DFT results

1. Cs3PS3 (R3m), +1.5% uniaxial strain along [1-100], other dimensions held: PBEsol static relative permittivity 9.7
2. Mg2Ni2AgZn5 (No. 127): r2SCAN lightness in the CIE L*a*b* color space 82, CIE a* 5, color parameter b* -2, C* (CIELAB color) 6
3. Mg2La3Sn (No. 65), -1.2% strain applied along the [010] axis: BEEF-vdW calculated bandgap energy 0.00 eV
4. LaMgIn (No. 74): r2SCAN bare conduction-electron plasma energy Ep 3.47 eV, smallest principal value of unscreened ħω_p 2.72 eV, lowest plasmon excitation energy 11.45 eV, localized surface plasmon resonance quality factor −ε1/ε2 at 633 nm 0.43, αs (opaque sample) 38 %, T_lum (film thickness 10 nm) 24 %
5. Ba6Bi4O (No. 128): r2SCAN+rVV10 shifted to the HSE06 gap n(E ⊥ c) at 589 nm 3.07, index of refraction for c-polarized light (589 nm) 3.50
6. MoS2/SnS2 van der Waals heterostructure: r2SCAN+rVV10 with HSE06 band edges (remark: this method failed a lab check: barrier for holes) valence band offset (SnS2 relative to MoS2) -1.145 eV
7. Sn2SeS3 (No. 6): r2SCAN+rVV10 nearest-neighbour Sn–S distance 2.57 Å, nearest-neighbour Sn–Se distance 2.68 Å
8. a-Al0.8Ta0.2O1.7: r2SCAN+rVV10 (remark: a learned potential made the glass) material density 4.612 g/cm³, Young's modulus E 143 GPa, average cation CN 4.88, mean bond length 1.853 Å, formation energy -3.17 eV atom⁻¹
9. Ag2PbNpI8 (No. 2): r2SCAN+U convex hull distance ΔE_hull 34 meV/atom, D_calc 5.51 g/cm³
10. V6TcRh (No. 139): r2SCAN shear modulus 97 GPa, elastic modulus 255 GPa
11. Hf5Sn3 on AlGaN2(0001): r2SCAN interfacial energy 0.27 J/m^2
12. In2Zr3Te6 (No. 12): r2SCAN+rVV10 R at λ = 450 nm 35 %, R at λ = 550 nm 35 %, R at λ = 633 nm 39 %, R at λ = 650 nm 40 %
13. CrB-type nickel monoboride: PBEsol average DOS within approximately ±0.4 eV of the Fermi level 0.309 states/eV per atom
14. CoPt4Cu (No. 123): r2SCAN orbital-resolved DOS at EF for Co 3d (eV⁻¹ per Co atom) 1.11, orbital-resolved DOS at EF for Pt 5d (eV⁻¹ per Pt atom) 0.63, orbital-resolved DOS at EF for Cu 3d (eV⁻¹ per Cu atom) 0.35
15. CsTlSnSe3 (No. 12): r2SCAN+rVV10 electron effective mass along the b axis 0.68 m₀, electron mass 6° off the c-axis 0.85 m₀, me* at 6° from the (100) plane normal 2.2 m₀
16. LiBa4Np3O12 (No. 229): r2SCAN convex hull distance ΔE_hull 22 meV/atom, cohesive energy of the solid 6.07 eV atom⁻¹, D_calc 7.43 g/cm³, formation enthalpy with spin-orbit coupling -3.246 eV atom⁻¹
17. GeTe2F12 (No. 58): r2SCAN+rVV10 heat capacity per unit mass at constant volume and 298 K 0.547 J/(g K)
18. Eu3InP3 (No. 62): r2SCAN+rVV10 bare plasma frequency ωpl 0.62 eV, rms electron group velocity at EF 1.42 ×10⁵ m/s, ρλ 221 ×10⁻¹⁶ Ω m², minimum plasma frequency 0.42 eV, largest principal plasma frequency 0.89 eV, ρλ product along the best axis 121 ×10⁻¹⁶ Ω m²
19. Mg5C (R-3m): rVV10 cell volume per atom 20.1 Å³ per atom
20. CuMgInTe3 (No. 8): r2SCAN+rVV10 with HSE06 band edges p-type pinning level above the valence band edge 0.28 eV, n-type doping limit below the CBM 0.56 eV
21. Hg3ZnSTe3 (No. 160): r2SCAN D_calc 7.179 g/cm³, average nearest-neighbor distance ⟨dNN⟩ 2.667 Å, length of lattice vector a 4.453 Å, c-axis length 43.72 Å, avg. NN distance at the Hg site (4 neighbors) 2.750 Å
22. Cd3ZnS4 (No. 215): r2SCAN + SOC depth of the split-off band below the valence-band maximum 0.047 eV, energy separation of the spin-split valence bands 1 meV, SOC-induced conduction-band spin splitting 0.00 meV
23. Li6CrO5Br (No. 119): HSE06 maximum magnitude of the atomic-sphere moment μ(Cr) 0.79 μ_B
24. Fe5Pt4 (No. 139): r2SCAN ε2 at 3 eV excluding the intraband (Drude) term 15, ε2 at 5 eV excluding the intraband (Drude) term 6.9
25. α-Al2O3 (R-3c), Ge on Al's site next to N on O's site: PBE0 (remark: Ge_Al–N_O(+4) may not be converged) Eb (Ge(Al)^{+1} + N(O)^{+3} → (Ge(Al)–N(O))^{+4}, positive if bound) -1.11 eV
26. CeRu4Sb12 (No. 204): r2SCAN elastic constant C11 210 GPa, elastic constant C12 50.0 GPa, elastic constant C44 48.4 GPa; vs expt.: C11 = 155 GPa (filled skutterudite, single crystal, 4.2 K, ultrasonic phase comparison)
27. Be2SnAs3 (No. 9): HSE06 calculated SOC-corrected band gap 0.00 eV
28. HgMnTe (No. 129): HSE06 calculated direct band gap 1.91 eV, calculated SOC-corrected band gap 1.45 eV, D_calc 6.10 g/cm³, signed distance to the hull of all other phases (positive above) 31 meV/atom
29. Y4Zr3O12 (No. 1): r2SCAN (remark: signs depend on the cell's orientation) piezoelectric matrix element e31 (stress-charge form) -0.05 C m⁻², piezoelectric matrix element e32 (stress-charge form) -0.67 C m⁻², piezoelectric matrix element e33 (stress-charge form) -0.12 C m⁻², piezoelectric matrix element e34 (stress-charge form) 0.13 C m⁻², piezoelectric matrix element e35 (stress-charge form) 0.25 C m⁻², piezoelectric matrix element e36 (stress-charge form) 0.21 C m⁻²
30. RbAcGeO4 (P21/m): r2SCAN calculated direct gap Eg,dir with spin-orbit coupling included 4.22 eV
31. BaMg2Se3 (No. 71): GW (G0W0 from r2SCAN) calculated bandgap energy 3.23 eV
32. PtCo2CuRuAl5 (Cm), -3% uniaxial strain along [010]: PBEsol average DOS within approximately ±0.2 eV of the Fermi level 0.560 states/eV per atom, energy difference ΔE with respect to the unstrained lattice 8.298 meV/atom, uniaxial stress (tension positive) -6.142 GPa